Task: estimate the hybrid DFT (HSE06) result for beta-tungsten hexachloride.
Answer: calculated band gap 2.40 eV

Q: What does hybrid DFT (HSE06) give for Pd2SeS3 (P21) (-2.4% biaxial strain in the (001) plane)?
A: The calculated band gap is 1.26 eV.

Task: estimate the hybrid DFT (HSE06) result for Pb2YTaO6 (C2/m).
Answer: calculated band gap 3.06 eV

Task: estimate the hybrid DFT (HSE06) result for MnSnTe4 (#10).
Answer: calculated band gap 0.00 eV

Q: What does hybrid DFT (HSE06) give for Np2Zr2O5Se2 (#139)?
A: The calculated band gap is 1.56 eV.

Task: estimate the PBE+D3 result for PrAs (praseodymium arsenide) (#225) (remark: 4f levels left out).
Answer: calculated band gap 0.00 eV

Q: What does hybrid DFT (HSE06) give for zinc-blende SiGe (#216)?
A: The calculated band gap is 1.13 eV.
Measurements on Si0.5Ge0.5 (alloy, amorphous) find an optical gap of 1.45 eV (film, hydrogenated a-Si,Ge:H, about 50 at.% Ge, glow discharge, Tauc plot).

Task: estimate the DD-RSH-CAM result for B2O3 (boron oxide) (#9).
Answer: calculated band gap 10.98 eV
Experiment gives B2O3 (phase not stated) a band gap of 9.0 eV.

Q: What does DFT (r2SCAN) give for CsAg(NO3)2 (#12)?
A: The calculated band gap is 3.04 eV.

Task: estimate the DFT (r2SCAN) result for La3Cu4Ga4 (#71).
Answer: calculated band gap 0.00 eV

Task: estimate the DFT (r2SCAN) result for LiZnGaF6 (P42nm).
Answer: calculated band gap 5.70 eV

Task: estimate the r2SCAN+rVV10 result for C10H10Cl4CuN2S (#2).
Answer: calculated band gap 1.30 eV

Task: estimate the HISS result for NaIn3P2Te2 (#115).
Answer: calculated band gap 1.53 eV

Q: What does HSE06+D3 give for S (sulfur) (#63) (at 4 GPa)?
A: The calculated band gap is 1.51 eV.
In experiments on S (Fddd) at ambient pressure, the band gap is 2.65 eV (direct).

Task: estimate the mBJ result for YBiO3 (R3c).
Answer: calculated band gap 4.12 eV
Measurements on YBiO3 (defective fluorite-type cubic, Fm-3m) find a smallest direct gap of 3.6 eV (film, spectroscopic ellipsometry and optical transmission).

Q: What does hybrid DFT (HSE06) give for C6H12N4O6 (#14)?
A: The calculated band gap is 3.93 eV.

Task: estimate the hybrid DFT (HSE06) result for In2V3Cl8 (#12).
Answer: calculated band gap 3.25 eV

Task: estimate the DFT-LDA result for BiSbS2Te (#10).
Answer: calculated band gap 0.48 eV

Q: What does hybrid DFT (HSE06) give for double perovskite NaGdMgWO6?
A: The calculated band gap is 4.99 eV.

Task: estimate the hybrid DFT (HSE06) result for CaPt2O4 (#131).
Answer: calculated band gap 0.00 eV

Task: estimate the hybrid DFT (HSE06) result for MgRu2Ge (#225).
Answer: calculated band gap 0.00 eV

Task: estimate the DFT (r2SCAN) result for CuAgAl (#11).
Answer: calculated band gap 0.00 eV

Task: estimate the DFT (r2SCAN) result for Ta2Fe3Co (R-3m) (spins parallel).
Answer: calculated band gap 0.00 eV

Task: estimate the hybrid DFT (HSE06) result for ZrCl3 (C2/m).
Answer: calculated band gap 1.27 eV